First-principles data

monoclinic Pt₂Cl₅F₃ [Cm, monoclinic] by PBEsol (remark: without LO-TO splitting) → highest optical phonon frequency at Γ 625 cm⁻¹
trigonal CaRhO₆I [P312, trigonal] by PBEsol (remark: without LO-TO splitting) → highest optical phonon frequency at Γ 655 cm⁻¹
trigonal AgAuNiIn [P3m1, trigonal] by r2SCAN (remark: without LO-TO splitting) → highest optical phonon frequency at Γ 234 cm⁻¹
Ir4Ga3Al [P4/mmm] by PBEsol (remark: without LO-TO splitting) → highest optical phonon frequency at Γ 384 cm⁻¹
orthorhombic GeTe₂ [Pbcn, orthorhombic], [100]–[001] shear strain: +2.25% by r2SCAN (remark: without LO-TO splitting) → highest optical phonon frequency at Γ 163 cm⁻¹
tetragonal Ca₂MgF₆ [P4₂/mnm, tetragonal] by r2SCAN (remark: without LO-TO splitting) → highest optical phonon frequency at Γ 520 cm⁻¹
trigonal Cd₅NiO₆ [P31m, trigonal] by SevenNet-l3i5 (machine-learned potential) (remark: without LO-TO splitting) → highest optical phonon frequency at Γ 431 cm⁻¹
NiAs-type MgSe [P6₃/mmc, hexagonal] by r2SCAN (remark: without LO-TO splitting) → highest optical phonon frequency at Γ 374 cm⁻¹
tetragonal AlSc₄Zr [P4/mmm, tetragonal] by PBEsol (remark: without LO-TO splitting) → highest optical phonon frequency at Γ 283 cm⁻¹
monoclinic Sr₆Sc₂Al₄O₁₅ [C2, monoclinic] by r2SCAN (remark: without LO-TO splitting) → highest optical phonon frequency at Γ 945 cm⁻¹
monoclinic Hg₄S₂SeTe [Cm, monoclinic], with the lattice vectors of Pb₄S₂SeTe by r2SCAN (remark: without LO-TO splitting) → highest optical phonon frequency at Γ 267 cm⁻¹
orthorhombic ScYN₂ [Pmm2, orthorhombic] by PBEsol (remark: without LO-TO splitting) → highest optical phonon frequency at Γ 611 cm⁻¹
tetragonal Ba₂CrTaSO₅ [I4mm, tetragonal] by PBEsol (remark: not the ground state; without LO-TO splitting) → highest optical phonon frequency at Γ 702 cm⁻¹
triclinic C₉H₇As₃ [P1̄, triclinic], external pressure of 2 GPa by r2SCAN+D3(BJ) (remark: without LO-TO splitting) → highest optical phonon frequency at Γ 3219 cm⁻¹
orthorhombic Sr₂MnGaTe₅ [Cmc2₁, orthorhombic] by r2SCAN+rVV10 (remark: without LO-TO splitting) → highest optical phonon frequency at Γ 238 cm⁻¹
Ta5Re [P4/mmm] by HSEsol (remark: without LO-TO splitting) → highest optical phonon frequency at Γ 198 cm⁻¹
trigonal MgHg₃Se₃Te [P3m1, trigonal] by PBEsol (remark: without LO-TO splitting) → highest optical phonon frequency at Γ 268 cm⁻¹
KHS2O7 [P21/c] by r2SCAN (remark: without LO-TO splitting) → highest optical phonon frequency at Γ 2729 cm⁻¹
WCl6 [R-3], at 2 GPa by HSE06+D3 (remark: without LO-TO splitting) → highest optical phonon frequency at Γ 429 cm⁻¹ [experiment: WCl6 (R-3) at ambient pressure: highest zone-centre phonon = 409 cm⁻¹ (powder, 295 K, FT-Raman)]
tetragonal CsRbK₂Se₂ [P4mm, tetragonal] by r2SCAN (remark: without LO-TO splitting) → highest optical phonon frequency at Γ 150 cm⁻¹
tetragonal V₃S₂ [I4/mmm, tetragonal] by r2SCAN+rVV10 (remark: without LO-TO splitting) → highest optical phonon frequency at Γ 412 cm⁻¹
Ge3Si [Pmma], -3% biaxial strain in the (010) plane by rVV10 (remark: without LO-TO splitting) → highest optical phonon frequency at Γ 392 cm⁻¹
MgScRh4 [F-43m] by PET-OMAD-S (machine-learned potential) (remark: without LO-TO splitting) → highest optical phonon frequency at Γ 326 cm⁻¹
CsRbV2N4 [F-43m], +2% uniaxial strain along [110] by HSE06 (remark: without LO-TO splitting) → highest optical phonon frequency at Γ 1082 cm⁻¹
CdAs2 [I4122] by r2SCAN (remark: without LO-TO splitting) → highest optical phonon frequency at Γ 255 cm⁻¹
tetragonal SrMnIrP₂ [I4̄m2, tetragonal] by PBEsol (remark: without LO-TO splitting) → highest optical phonon frequency at Γ 405 cm⁻¹
monoclinic C₄H₆NiO₆ [P2₁/c, monoclinic] by r2SCAN+U+rVV10 (remark: without LO-TO splitting) → highest optical phonon frequency at Γ 3141 cm⁻¹
fluorite-type PtSn₂ [Fm3̄m, cubic], (110)-plane biaxial strain: +2.4% by r2SCAN (remark: without LO-TO splitting) → highest optical phonon frequency at Γ 144 cm⁻¹
ZnGa₂O₄ spinel, [110] axis strained by +3%, remaining dimensions unchanged by SevenNet-0+D3(BJ) (machine-learned potential) (remark: without LO-TO splitting) → highest optical phonon frequency at Γ 645 cm⁻¹ [experiment: unstrained ZnGa2O4 (Fd-3m): highest zone-centre phonon = 706 cm⁻¹ (powder, Raman)]
orthorhombic BiSF [Pnma, orthorhombic] by r2SCAN+rVV10 (remark: without LO-TO splitting) → highest optical phonon frequency at Γ 327 cm⁻¹
triclinic Pr₂SiO₄(CN₂) [P1̄, triclinic] by r2SCAN (remark: without LO-TO splitting) → highest optical phonon frequency at Γ 2056 cm⁻¹
tetragonal Ni₂ZnGe [P4/mmm, tetragonal] by N12 (remark: without LO-TO splitting) → highest optical phonon frequency at Γ 252 cm⁻¹